Sc2InYN4 in Cmmm, no. 65 by r²SCAN -> density 5.755 g/cm³, mean distance to the nearest neighbour 2.315 Å, lattice constant a 6.519 Å, lattice constant b 9.379 Å, lattice constant c 3.300 Å, mean distance from the Y site to its 6 nearest neighbours 2.334 Å
L10-ordered iron platinum, (001) plane strained biaxially by +1% by GGA-PBE -> volume 14.2 Å³ per atom [expt.: unstrained FePt (P4/mmm): volume 13.80 Å³/atom (diffraction)]